{"formula": "chalcopyrite AgAlS2", "xc": "PET-MAD-S 1.6 (machine-learned potential)", "volume [Å³ per atom]": 21.3, "observed": "volume 20.80 Å³/atom (diffraction)"}
{"formula": "film of RbGeI3 (100) on Ge (100), fit 2", "xc": "r2SCAN+rVV10 with HSE06 band edges", "valence offset (film less substrate) [eV]": 0.341, "conduction offset (film less substrate) [eV]": 0.0279}
{"formula": "PdSeS", "sg": "Pca2_1", "case": "temperature: 900, bands: hse06, carriers: electrons, doping: 19", "xc": "strained cells' stresses (r2SCAN+rVV10)", "longitudinal modulus, as AMSET was given it [GPa]": 79}
{"formula": "Ni2OsO4", "sg": "I4_1/amd", "xc": "r2SCAN+U", "shear modulus [GPa]": 83, "Young's modulus [GPa]": 217}